| crystal | space group | case | method | remark | result | experiment |
|---|---|---|---|---|---|---|
| C9H11ClCuN6 | Pmn21 | - | r2SCAN+rVV10 | - | ΔE to next VB (same spin) 0.00 eV | - |
| FrNaHgF6 | P312 | - | DFT (r2SCAN) | - | formation energy -1.94 eV/atom | - |
| Bi2Ag2SeSF4 | Amm2 | - | DFT-LDA | doubtful: it relaxed to a cell whose proportions differ from the given one's by over 8% | cell volume per atom 19.5 Å³/atom | - |
| amorphous Al–O (40 at.% Al and 60 at.% O) | - | H_O center, mean over sites, Fermi level at the valence band's top, against H2 molecules and O2 molecules | hybrid DFT (HSE06) | this method failed its lab check; a learned potential made the glass | E_f (q = +1) 1.54 eV; E_f (q = 0) 6.81 eV; E_f (q = -1) 11.19 eV | - |
| Cu2SrGeS4 | P3221 | - | DFT (r2SCAN) | - | average energy of the polar longitudinal-optic modes 27 meV | - |
| SrIrPdGaSn | P4/nmm | - | DFT (r2SCAN) | - | unscreened Drude plasma frequency ħω_p 4.30 eV; lowest of the three principal unscreened plasma energies 3.63 eV; lowest plasmon excitation energy 12.62 eV; plasmonic quality factor −ε1/ε2 at 633 nm 0.34; absorptance averaged over the solar spectrum in the opaque limit 39 %; daylight transmission at 10 nm thickness 33 % | - |
| Au2Y7Se2 | Imm2 | - | DFT (r2SCAN) | - | PDOS(EF) of yttrium 4d orbitals per eV per atom of Y 0.74; PDOS(EF) of gold 5d orbitals per eV per atom of Au 0.075; PDOS(EF) of selenium 4p orbitals per eV per atom of Se 0.037 | - |
| P-6m2 MoC(10-10) on P63mc AlN(10-10), fit 2 | - | - | r2SCAN+rVV10 | this method failed a lab check: work of separation | work of separation per unit area 2.16 J/m^2 | - |
| Ag2Ba2Na | P4/mbm | - | DFT (r2SCAN) | - | EFG Vzz (Na) 0.36 ×10²¹ V/m²; electric field gradient asymmetry η at the sodium nucleus 0.00; size of the Na NMR quadrupolar coupling CQ 0.902 MHz; frequency of the uppermost Na NQR line 0.451 MHz; EFG Vzz (Ba) 4.25 ×10²¹ V/m²; electric field gradient asymmetry η at the barium nucleus 0.06 | - |
| RbPt2Se3 | R-3m | - | r2SCAN with spin–orbit coupling | The undoped crystal's own electrons and holes change the coefficient by 10 μV/K or more up to 10¹⁹ per cm³ at 900 K, and the second set's often at heavier doping and lower temperature too. Those values, of which some even have their sign reversed, hang on the gap, and on giving electrons and holes the same relaxation time. r2SCAN usually makes a gap too narrow. HSE06 gives these bands a gap of 1.53 eV | thermoelectric power of the undoped crystal parallel to the a axis at 600 K -616 uV/K; thermoelectric power of the undoped crystal parallel to the a axis at 900 K -452 uV/K; undoped c-axis Seebeck coefficient at 600 K -501 uV/K; undoped c-axis Seebeck coefficient at 900 K -421 uV/K | - |
| V2TiO4 | Fd-3m | start: r²SCAN | spin-polarised G0W0 from r2SCAN (with PBEsol+U's spin-orbit coupling added) | - | Eg (r²SCAN+G₀W₀+SOC) 1.35 eV; exchange splitting of the conduction band edge from G0W0 on top of r2SCAN including spin-orbit coupling 0.00 eV; r2SCAN+G0W0+SOC separation between the conduction band edge and the lowest unoccupied d state 0.00 eV | - |
| SrC4O4 | I4/mcm | - | r2SCAN+rVV10 | - | total magnetic moment per atom 0.00 μB per atom | - |
| InCd2AgSe4 | I-42m | vanadium on the indium site | r2SCAN+rVV10 with HSE06 band edges | - | zero-phonon line energy E_ZPL for capture of an electron by the defect with charge +1 0.84 eV; lattice reorganization energy λ (e⁻ capture, initial q = +1) 0.22 eV; average phonon energy for electron capture in charge state +1 24 meV; lower bound on the Huang–Rhys factor S for electron capture in charge state +1 9.1; classical ΔEb for nonradiative electron capture at charge +1 0.45 eV; free-to-bound emission peak (radiative electron capture, initial q = +1) 0.63 eV | - |
| C40 CrSi2 | P6222 | -3% biaxial strain in the (0001) plane, other dimensions held | DD-r2SCANH | - | calculated Eg (direct) 1.211 eV | unstrained CrSi2 (P6222): smallest direct gap = 0.67 eV (optical absorption) |
| Ga | I4/mmm | - | the learned potential PET-MAD, at its own relaxed structure and not DFT's | - | equilibrium volume predicted by a machine-learned interatomic potential 22.30 Å³/atom; MLFF-predicted E_form after MLFF relaxation 0.088 eV/atom; ΔE_MLIP vs. competing phases (all phases MLIP-relaxed) 88 meV/atom | Ga (Cmcm): volume = 18.68 Å³/atom (257 K, diffraction) |
| Ca2ZnRhO6 | P21/c | - | DFT (r2SCAN) | - | C44 84.8 GPa; C55 66.5 GPa; C66 50.0 GPa; C15 4.4 GPa; C25 -1.6 GPa; C35 4.8 GPa | - |
| Ga3CuAs2Te2 | P-4m2 | Mg_Cu center | r2SCAN+rVV10 with HSE06 band edges | - | (+1/0) donor level above the valence band 0.92 eV; (+1/0) donor level below the conduction band 0.01 eV | - |
| SiO2 | Cm | vanadium on the silicon site | r2SCAN, against HSE06's band edges | - | donor ionization energy 4.35 eV; acceptor ionization energy 5.37 eV; energy separation between the deepest defect level and the nearest band edge 3.06 eV | - |
| orthorhombic AlInN2(010) [wurtzite (10-10)] on β-TeO3(01-12) | - | - | r2SCAN+rVV10 with HSE06 band edges | - | valence band offset Ev(AlInN2) − Ev(TeO3) 1.56 eV; conduction band offset Ec(AlInN2) − Ec(TeO3) 0.932 eV | - |
| ordered Hg0.5Cd0.5Te | R3m | free carriers (electrons) | r2SCAN with spin–orbit coupling | The undoped crystal's own electrons and holes change the coefficient by 10 μV/K or more up to 10¹⁸ per cm³ at 600 K and up to 10¹⁹ at 900 K, and the second set's often at heavier doping and lower temperature too. Those values hang on the gap, and on giving electrons and holes the same relaxation time. r2SCAN can close a real gap. HSE06 gives these bands a gap of 0.32 eV | thermopower at 600 K for a doping level of 1e+18 cm⁻³ -80 uV/K; thermopower at 600 K for a doping level of 1e+19 cm⁻³ -79 uV/K | - |
| Ti3Fe8Pt | P3m1 | - | DFT (r2SCAN) | - | ωp 2.30 eV; rms electron group velocity at EF 1.87 ×10⁵ m/s; ρ0 × λ 20.6 ×10⁻¹⁶ Ω m²; minimum plasma energy ħω_p 2.25 eV; largest intraband plasma frequency 2.32 eV; resistivity scaling figure of merit ρλ for the best axis 20.0 ×10⁻¹⁶ Ω m² | - |
| CaY3Mn4O12 | Pm | at 600 K | r2SCAN+U | - | wavenumber below which vibrational modes carry 50% of the heat current 78 cm^-1; wavenumber below which vibrational modes carry 90% of the heat current 327 cm^-1 | - |
| AuMgSb | F-43m | - | DFT (r2SCAN) | - | cell volume per atom 22.7 Å³/atom | - |
| chalcopyrite SnCdP2 | - | - | r2SCAN+rVV10 | - | ρ 4.83 g/cc; decomposition energy ΔEd (compound minus competing phases) -31 meV/atom; cohesive energy 3.13 eV/atom | density = 4.85 g/cm³ (chalcopyrite, 298 K, X-ray) |